Computed values

According to r2SCAN, Sr2Mo2N5 (space group Pmm2, No. 25) has a reflectance at a wavelength of 450 nm of 32 %, a reflectance at a wavelength of 550 nm of 29 %, a reflectance at a wavelength of 633 nm of 26 % and a reflectance at a wavelength of 650 nm of 27 %.
At the SevenNet-0+D3(BJ) (machine-learned potential) level, beta-Mg2Si (biaxial ε_∥ = -2%, (111) plane) shows a frequency of the lowest Γ-point optical mode (negative values denote imaginary frequencies) of 230.4 cm⁻¹.
According to HSE06, CuMnCl4 (space group P2/m, No. 10) has a theoretical lowest direct bandgap of 1.43 eV.
According to r2SCAN+rVV10, neutral V_Te in In(TeO3)F (space group P21/c, No. 14) (Te-rich conditions) has a Δμ_tot of 0.0 μ_B.
At the r2SCAN level, Y3Ir (space group Pnma, No. 62) shows a small-sphere absorption in water over the 400–700 nm range of 18 μm²/μm³ and a small-sphere absorption in water over the 700–1350 nm range of 6.6 μm²/μm³.
According to r2SCAN+SOC, Sc3SnN2 (space group P63/mmc, No. 194) has a near-Fermi-level density of states (DOS, window half-width ≈ 0.4 eV) of 0.247 states/eV per atom.
According to PET-OMat-S (machine-learned potential), Bi_Sb in Zr5FeSb3 (space group P63/mcm, No. 193) (on 1 of 12 sublattice sites) has a ΔE_sub of 0.88 eV.
At the r2SCAN+rVV10 with HSE06 band edges level, the CdTe (110)/LiZnP (110) interface shows an E_v(CdTe) - E_v(LiZnP) of -0.43 eV and an E_c(CdTe) - E_c(LiZnP) of -0.99 eV.
At the vdW-DF-cx level, CoSn (space group Pm-3m, No. 221) shows a theoretical band gap E_g of 0.00 eV. In the lab, CoSn (P6/mmm) shows a band gap of 0 eV (metallic, no gap).
According to r2SCAN, RbBeH3 (space group P21/c) has an energy above the hull (EAH) of 0.0 meV atom⁻¹, an energy of cohesion of 2.63 eV per atom and a crystal density of 2.13 g/cm^3.
According to r2SCAN, SrRhPtGe2 (space group I-4m2, No. 119) has a spectral width of the hyperbolic regime of 0.00 eV and an average interband dielectric loss factor ε″ over the 800–2500 nm band of 25.
According to r2SCAN+U+rVV10, FeVO4 (space group P-1, No. 2) has a C11 of 183 GPa, a C12 of 72.7 GPa, a C13 of 66.3 GPa, a C22 of 156 GPa, a C23 of 53.0 GPa and a C33 of 177 GPa.
According to HSE06, P_Al in ordered Ga0.25Al0.75P (space group P-43m, No. 215) has a 300 K emission peak width (FWHM) for capture of a VBM hole by the +1 charge state of 0.31 eV.
According to r2SCAN, ZrRhGe (space group Pnma, No. 62) (remark: metallic, and in good metals electrons carry most of the heat) has an electron thermal conductivity k_e at 300 K (WF law) of 9.1 W/mK, a K/μ of 2.06, a longitudinal acoustic velocity of 5.76 km s⁻¹, a transverse elastic wave velocity v_t of 3.13 km s⁻¹, a Debye sound velocity v_D of 3.49 km s⁻¹, a characteristic Debye temperature Θ of 407 K and an amorphous limit of the lattice thermal conductivity of 1.0 W/mK.
According to r2SCAN, PdP2O7 (space group P21/c, No. 14) has a minimum P–O interatomic distance of 1.52 Å and a minimum Pd–O interatomic distance of 1.97 Å.
According to linear response in r2SCAN, B2 TbAl has a dimensionless e-ph coupling constant of 0.25.
At the r2SCAN+rVV10 level, PbIrBr6 (space group C2/m, No. 12) shows a centre of gravity of the occupied Br 4p states with respect to the Fermi energy of -2.43 eV.
According to r2SCAN+U, BiCoRuO6 (space group P312, No. 149) has a mean vibrational frequency of 361 cm⁻¹, a Debye temperature from the first moment of the phonon density of states of 692 K, a widest phononic band gap of 63 cm⁻¹, a zero-point energy of 67.1 meV atom⁻¹ and a specific heat c_v at 298 K of 0.366 J/g·K.
At the r2SCAN-L level, TiCo2Ni (space group P4/mmm, No. 123) shows a volume of 11.6 Å^3/atom.
At the r2SCAN+rVV10 with HSE06 band edges level, Sc_Mg in zincblende MgSe (at the allowed chemical potentials that minimize its formation energy) (remark: further charges may be stable) shows a ΔH_f (E_F = E_VBM + E_g/2) of 0.09 eV.
At the r2SCAN level, CaMg3Se4 (space group P-3m1, No. 164) shows a volume of 21.8 Å^3/atom.
At the r2SCAN level, CaH2P4O12 (space group P21/c, No. 14) shows a C11 of 37.5 GPa, a C12 of 22.2 GPa, a C13 of 23.7 GPa, a C22 of 74.6 GPa, a C23 of 29.3 GPa and a C33 of 103 GPa.
According to r2SCAN+rVV10, NaGaTe2 (space group I4/mcm) (at 300 K) has a frequency at 50% cumulative lattice thermal conductivity for 100 nm grains of 54 cm⁻¹ and a frequency at 90% cumulative lattice thermal conductivity for 100 nm grains of 201 cm⁻¹.
At the SevenNet-l3i5 (machine-learned potential) level, KB2NbO6 (space group R-3) shows a frequency of the lowest Γ-point optical mode (negative values denote imaginary frequencies) of 102.9 cm⁻¹.
At the r2SCAN+rVV10 level, KSrTaSe4 (space group P21/m, No. 11) shows a ⟨V_Bader⟩(K) of 22.1 Å³, a ⟨V_Bader⟩(Sr) of 20.0 Å³, a ⟨V_Bader⟩(Ta) of 15.8 Å³ and a ⟨V_Bader⟩(Se) of 39.9 Å³.
According to PBEsol, Ti2Pt2CuPdAu2 (space group P-4m2, No. 115) (m/n superlattice, m = 1, n = 1) has an enthalpy of formation of -0.58 eV per atom.
At the r2SCAN level, LaFeN3 (space group P-1, No. 2) shows a number of 2p electrons per nitrogen atom in filled states of 3.6 and a centre of gravity of the occupied N 2p states with respect to the Fermi energy of -5.07 eV.
At the HSE06 level, N on O's site in Sc2O2S (space group P63/mmc) (remark: further charges may be stable) shows a (0/1-) CTL above the VBM of 0.31 eV and a (0/1-) CTL below the CBM of 2.88 eV.
At the PBEsol+SOC level, Ni_Ru (site 1 of 3) in Ta2Ru3Si2 (space group R3m, No. 160) (on 1 of 12 sublattice sites) (remark: doubtful: the moment doesn't fit the electron count, so bands are partly filled on this k-mesh) shows a net magnetic moment of the simulation cell (spin only) of 1.04 μ_B, a largest local magnetic moment (spin contribution) of 0.232 μ_B and a maximum absolute local orbital moment of 0.027 μ_B.
According to r2SCAN with HSE06 band edges, C_O in yavapaiite-type BaGe(PO4)2 (lattice site 8j, frac. coords. 0.02 0.25 0.32, grown under conditions where the defect forms most readily) (remark: further charges may be stable) has a ΔH_f (E_F = E_VBM + E_g/2) of 4.64 eV.
At the r2SCAN level, MgZr2Zn2 (space group P4/mbm) (remark: metallic, and in good metals electrons carry most of the heat) shows a K/μ of 1.88, a longitudinal acoustic velocity of 5.32 km s⁻¹, a transverse elastic wave velocity v_t of 2.97 km s⁻¹, a Debye sound velocity v_D of 3.30 km s⁻¹, a characteristic Debye temperature Θ of 367 K and an amorphous limit of the lattice thermal conductivity of 0.87 W/mK.
According to PBEsol, Cd2Zn4S5Se (space group P3m1, No. 156) has an electron effective mass of 0.13 m0.